Computed values

Crystal	Space group	System	Functional	Remark	Result	experiment
LuScRu₂	Fm3̄m	-	DFT-r2SCAN	-	magnetization M 0.00 μB per atom	-
KCuZrS3	Cmcm	-	r2SCAN+rVV10 with independent particles and HSE06's gap	-	high-frequency dielectric constant ε_∞ in the independent-particle approximation 7.06; difference in optical absorption threshold between polarizations 0.76 eV; photovoltaic efficiency limit for an absorber thickness of 500 nm 28.5 %; linear absorption coefficient at a wavelength of 589 nm 2.93 per μm	-
rhombohedral graphite (C)	R-3m	sheet, 1 layer	rev-vdW-DF2	-	cleavage energy 0.36 J/m^2	-
LiSn₃	Pm3̄m	-	a learned potential, harmonic, on a structure that the potential relaxed and DFT didn't	-	lowest zone-center optical phonon frequency (MLIP, imaginary shown as negative) 44 cm^-1; ω_max(Γ) (MLIP, no LO-TO splitting) 202 cm^-1; lowest cell-doubling zone-boundary phonon frequency (MLIP, imaginary modes shown as negative) 34 cm^-1; frequency of the most unstable phonon mode with a machine-learned interatomic potential (negative, or 0 if all modes are stable) 0 cm^-1; highest phonon wavenumber calculated with a machine-learning force field 207 cm^-1; average phonon frequency from a machine-learning interatomic potential 103 cm^-1	-
Ca₃SnN	Pnma	wavelength: 633, thickness: 10	r2SCAN+rVV10	-	colour coordinate a* -5; b* value -3; chroma 6; flat-surface absorptance averaged over the solar spectrum 58 %; visible light transmittance of a film 10 nm thick 34 %; photon-energy span of the hyperbolic band 1.22 eV	-
LiNiAs	R3̄m	-	DFT-r2SCAN	-	density 5.28 g/cm³; decomposition energy (negative if stable) 94 meV atom⁻¹; cohesive energy (E_coh) 3.52 eV atom⁻¹; total DOS at the Fermi energy 0.42 per eV per atom	-
K₂CdCl₄	I4/mmm	-	PET-OMat-S (machine-learned potential)	-	elastic stiffness constant C44 5.52 GPa; Poisson's ratio (Hill) 0.331; polycrystalline longitudinal elastic wave velocity v_l 3.473 km s⁻¹; S-wave velocity of the polycrystalline material 1.744 km s⁻¹; Debye temperature (elastic) 184.6 K	-
digallium pentatelluride (100)	I4/m	7.9 Å thin film	DFT (LDA)	doubtful: it includes the strain energy of another functional's geometry	γ_surf 0.30 J/m^2	-
germanium(II) iodide	R3̄m	-	r2SCAN+D4	-	mean atomic volume 36.5 Å^3/atom	GeI2 (P-6m2): volume 32.94 Å³/atom (diffraction)
MgZnSe₂	P3m1	+1% equibiaxial strain in (0001)	DFT-PBEsol	-	lowest optical-branch frequency at the BZ center (negative for an imaginary mode) 48.56 cm^-1; average lattice thermal conductivity at 300 K 10.16 W/m·K; lattice thermal conductivity κ_⊥ (normal to c) at 300 K 10.67 W/m·K; c-axis component of the lattice thermal conductivity tensor at 300 K 9.156 W/m·K; isotopically pure lattice thermal conductivity κ_pure at 300 K, averaged over x, y and z 10.72 W/m·K	-
CdZnGe2O6	R-3	-	DFT-r2SCAN	-	density 6.57 g/cm³; decomposition energy (negative if stable) 20 meV atom⁻¹; cohesive energy (E_coh) 4.42 eV atom⁻¹	-
marcasite-type ruthenium diarsenide	-	under biaxial strain of -2.25% in the (100) plane, other dimensions fixed	GLLB-SC	-	computed band gap E_g 0.38 eV	unstrained RuAs2 (Pnnm): optical gap 0.8 eV (300 K, direct, approximate)
CaAg₂Sn₂Te₄	R3̄m	-	DFT-PBE	-	magnetization M 0.00 μB per atom	-
vanadium phosphorus triselenide	C2/m	-	DFT-r2SCAN	-	density 4.47 g/cm³; decomposition energy (negative if stable) -54 meV atom⁻¹; cohesive energy (E_coh) 3.74 eV atom⁻¹	-
Ge₃Si	P4̄m2	under biaxial strain of +3% in the (001) plane, other dimensions fixed	DFT-r2SCAN	-	computed band gap E_g 0.26 eV	-
Gd₂SbO₄Br	P4/mmm	-	r2SCAN+rVV10	-	computed smallest direct band-gap energy E_g,dir 1.75 eV	-
CaScGeH	P6̄m2	-	DFT (LDA)	-	enthalpy of formation -0.64 eV atom⁻¹	-
Pt2Ga3	P-3m1	+0.75% biaxial strain in the (0001) plane	DFT-PBEsol	-	average DOS within approximately ±0.2 eV of the Fermi level 0.227 states/eV per atom; intraband plasma frequency ω_p (isotropic average) 5.178 eV; intraband plasma energy for polarisation parallel to the basal plane 5.597 eV; bare c-axis plasma frequency ω_p,c 4.217 eV; ρ × λ (directional average) 16.82 10⁻¹⁶ Ω m²; product of resistivity and electron mean free path in the ab plane 14.85 10⁻¹⁶ Ω m²	-
HgAs₂O₆	P3̄1m	-	DFT-PBEsol	-	elastic stiffness constant C44 17.42 GPa; Poisson's ratio (Hill) 0.362; polycrystalline longitudinal elastic wave velocity v_l 5.243 km s⁻¹; S-wave velocity of the polycrystalline material 2.437 km s⁻¹; Debye temperature (elastic) 360.9 K	-
NbSeS	P6₃mc	-	r2SCAN+rVV10	the magnetic order is undecided	magnetization M 0.28 μB per atom	-
Sb₂AlP₃	I4̄m2	-	PET-OMAD-S (machine-learned potential)	-	enthalpy of formation 0.17 eV atom⁻¹	-
InAlN2	R3m	-	DFT-PBEsol	-	lowest optical-branch frequency at the BZ center (negative for an imaginary mode) 139.3 cm^-1; average lattice thermal conductivity at 300 K 79.82 W/m·K; lattice thermal conductivity κ_⊥ (normal to c) at 300 K 88.23 W/m·K; c-axis component of the lattice thermal conductivity tensor at 300 K 63.00 W/m·K; isotopically pure lattice thermal conductivity κ_pure at 300 K, averaged over x, y and z 80.66 W/m·K	-
HgV₄O₈	I4/m	-	DFT-r2SCAN	-	density 6.05 g/cm³; decomposition energy (negative if stable) 55 meV atom⁻¹; cohesive energy (E_coh) 5.60 eV atom⁻¹; total DOS at the Fermi energy 0.25 per eV per atom	-
V2ReAl2Si4	C222	-	DFT-r2SCAN	-	mean atomic volume 13.2 Å^3/atom	-
NiGeSe	P2₁3	-	r2SCAN+rVV10	-	density 7.23 g/cm³; cohesive energy (E_coh) 4.21 eV atom⁻¹; total DOS at the Fermi energy 0.114 per eV per atom	-
LiBiSb₂	P3̄m1	-	DFT-r2SCAN	-	magnetization M 0.00 μB per atom	-
Zr₃I₅Cl	P2₁/m	-	r2SCAN+rVV10	-	mean atomic volume 30.9 Å^3/atom	-
Ba2MgMoO6	Fm-3m	-	r2SCAN+rVV10	-	computed band gap E_g 2.50 eV	band gap 2.7 eV (powder, diffuse reflectance)
Mo₅Si₂P	I4/mcm	treated as non-magnetic	DFT-PBE	-	density 8.26 g/cm³; cohesive energy (E_coh) 5.88 eV atom⁻¹; total DOS at the Fermi energy 0.88 per eV per atom	-
RbGe3NbO9	P-6c2	gap: G0W0	the Bethe-Salpeter equation (on r2SCAN's bands, from G0W0's gap)	-	computed E_opt (lowest bright exciton, QP gap from G0W0) 4.54 eV	-
Ca₂Tl₃In	P3̄m1	-	DFT-r2SCAN	-	flat-surface absorptance averaged over the solar spectrum 25 %; −ε′/ε″ (250 nm) 1.19; reflectance (250 nm) 60 %; visible light transmittance of a film 10 nm thick 30 %	-
wurtzite magnesium sulphide	P6₃mc	-	DFT-r2SCAN	-	ion-clamped dielectric constant 3.76	MgS (rock-salt, Fm-3m): electronic permittivity 5.11